{"formula": "I41/amd Sn(100) on Pm-3m TiIr3(100)", "xc": "r2SCAN+rVV10", "ideal work of separation (W_sep) [J/m2]": 3.80, "shortest film–substrate distance [Å]": 2.64, "contact potential difference Φ(Sn) − Φ(TiIr₃) [eV]": -1.08}
{"formula": "rhombohedral In₂Se₃ (indium(III) selenide)", "sg": "R-3c", "xc": "r2SCAN+rVV10", "real part ε1 of the complex permittivity for 633 nm light": 13, "Im(ε) at 633 nm": 2.3}
{"formula": "CaRh2Ge", "sg": "P63/mmc", "xc": "r²SCAN", "⟨q_Bader⟩(Ca) [e]": 1.37, "⟨q_Bader⟩(Rh) [e]": -0.76, "⟨q_Bader⟩(Ge) [e]": 0.15}
{"formula": "MnAl6", "sg": "Cmcm", "case": "-1.6% uniaxial strain along [010]", "xc": "PBEsol", "density of states within about 0.4 eV of the Fermi energy [states/eV per atom]": 0.327, "energy relative to the unstrained structure [meV/atom]": 2.170, "stress along the uniaxial loading direction (positive for tension) [GPa]": -2.941}
{"formula": "orthorhombic Mn₂Fe₃Pt₂Co intermetallic", "sg": "Pmm2", "xc": "PBEsol", "remark": "without LO-TO splitting", "ω_max(Γ) [cm^-1]": 310}
{"formula": "monoclinic rubidium uranium chloride (Rb₃UCl₇)", "sg": "Cm", "xc": "r2SCAN+U shifted to the HSE06 gap", "direct absorption onset at α = 1 μm⁻¹ [eV]": 3.95, "calculated absorption onset relative to the band gap [eV]": 0.70, "direct absorption onset at α = 10 μm⁻¹ [eV]": 5.37, "direct optical absorption coefficient α at λ = 589 nm [per μm]": 0.00, "ideal solar cell efficiency η (thickness L = 0.5 μm, direct absorption) [%]": 0.6}
{"formula": "trigonal calcium gold selenide (CaAu₂Se₂)", "sg": "P-3m1", "xc": "OFR2", "enthalpy of formation [eV per atom]": -0.7}
{"formula": "monoclinic Nb₁₀CoRh intermetallic", "sg": "C2/m", "case": "biaxially strained by +3% in the (100) plane, cell otherwise fixed", "xc": "r²SCAN", "density of states within about 0.4 eV of the Fermi energy [states/eV per atom]": 0.989, "energy relative to the unstrained structure [meV/atom]": 37.59, "average in-plane stress (tensile positive) [GPa]": 11.11}
{"formula": "orthorhombic Sr₄PdAg₃ intermetallic", "sg": "Pmm2", "xc": "r²SCAN", "real part ε1 of the complex permittivity for 633 nm light": -7.3, "Im(ε) at 633 nm": 11}
{"formula": "orthorhombic scandium tantalum cobalt antimonide (ScTaCo₂Sb₂)", "sg": "Pmn2₁", "case": "n-type conduction", "xc": "HSE06 with spin–orbit coupling", "Seebeck coefficient S at T = 300 K and doping concentration 1e+18 cm⁻³ [μV/K]": -588, "Seebeck coefficient S at T = 300 K and doping concentration 1e+19 cm⁻³ [μV/K]": -393, "Seebeck coefficient S at T = 300 K and doping concentration 1e+20 cm⁻³ [μV/K]": -217, "Seebeck coefficient S at T = 300 K and doping concentration 1e+21 cm⁻³ [μV/K]": -79}
{"formula": "K2I3Cl", "sg": "P-1", "xc": "r²SCAN", "remark": "doubtful", "conduction-band effective mass [mₑ]": 1.23}
{"formula": "orthorhombic GeO (germanium monoxide)", "sg": "Pbcm", "xc": "HSE06", "calculated monolayer band gap [eV]": 4.09}
{"formula": "Sc4Ni2Cu", "sg": "R-3m", "xc": "r²SCAN", "L* (CIELAB colour)": 69, "CIELAB a*": 4, "yellowness (b*)": -2, "C* (CIELAB color)": 5}
{"formula": "tetragonal HfAuAl₂ intermetallic", "sg": "P4/mmm", "xc": "r²SCAN", "calculated Eg (with SOC) [eV]": 0.00}
{"formula": "monoclinic thallium rhodium tungsten oxide (Tl₂RhW₃O₁₂)", "sg": "C2/m", "xc": "r²SCAN", "W–O nearest-neighbor distance [Å]": 1.87, "Rh–O nearest-neighbor distance [Å]": 1.95, "Tl–O nearest-neighbor distance [Å]": 2.76}
{"formula": "NdVO4", "sg": "I41/amd", "case": "on the r2SCAN structure", "xc": "r2SCAN with independent particles and HSE06's gap, where absorption reaches 1 per μm", "remark": "4f levels left out", "calculated optical band gap [eV]": 4.82, "measured": "optical gap = 3.72 eV (zircon, single crystal, 298 K, direct, optical absorption)"}
{"formula": "rhombohedral sodium promethium terbium telluride (Na₄PmTb₃Te₈)", "sg": "R-3m", "xc": "r2SCAN+rVV10 shifted to the HSE06 gap", "refractive index in the long-wavelength limit": 2.64, "ε∞": 6.97, "589 nm refractive index": 3.01, "birefringence in the long-wavelength limit": 0.179, "birefringence Δn at 589 nm": 0.337, "direct absorption onset at α = 1 μm⁻¹ [eV]": 2.77}
{"formula": "Dy", "sg": "R-3m", "xc": "r²SCAN", "bare intraband plasma frequency ħω_p [eV]": 3.01, "minimum Drude plasma frequency over polarization directions [eV]": 1.88, "lowest volume plasmon energy Ep [eV]": 12.13, "−ε′/ε″ (633 nm)": 0.12, "percentage of solar radiation absorbed by an opaque slab [%]": 43, "luminous transmittance of a 10 nm thick film [%]": 25}
{"formula": "monoclinic CrSe₄Te", "sg": "P2/m", "xc": "rev-vdW-DF2", "volume [Å^3/atom]": 23}
{"formula": "orthorhombic Li₂O (lithium oxide)", "sg": "Pnma", "case": "(001) facet, Li-terminated, with O beneath", "xc": "r²SCAN", "specific surface energy [J/m2]": 0.7}
{"formula": "tetragonal yttrium bismuth telluride (YBiTe)", "sg": "P4/nmm", "xc": "r2SCAN+rVV10", "bare intraband plasma frequency ħω_p [eV]": 4.61, "minimum Drude plasma frequency over polarization directions [eV]": 0.90, "lowest volume plasmon energy Ep [eV]": 15.49, "percentage of solar radiation absorbed by an opaque slab [%]": 48, "luminous transmittance of a 10 nm thick film [%]": 48, "spectral width of the indefinite-permittivity range [eV]": 1.39}
{"formula": "monoclinic ScPd₈Bi₂ intermetallic", "sg": "C2/m", "xc": "r²SCAN", "size of the Bi NMR quadrupolar coupling CQ [MHz]": 203, "highest-frequency Bi NQR line [MHz]": 33.7}
{"formula": "tetragonal cobalt gallium tin telluride (CoGaSn₂Te)", "sg": "P4/mmm", "xc": "r²SCAN", "modulus of elasticity in shear [GPa]": 39.8, "modulus of elasticity [GPa]": 101, "Poisson ratio": 0.27, "ρ [g/cc]": 7.13, "bulk modulus B [GPa]": 75.1, "Ranganathan–Ostoja-Starzewski anisotropy index": 0.11}
{"formula": "monoclinic Ag₂GeS₃", "sg": "Cc", "xc": "HSE06", "calculated minimum direct band gap [eV]": 1.55, "calculated Eg (with SOC) [eV]": 1.54, "measured": "Ag2GeS3 (Cmc21): smallest direct gap = 2.13 eV (powder, UV-vis diffuse reflectance), band gap = 2.04 eV (powder, UV-vis diffuse reflectance)"}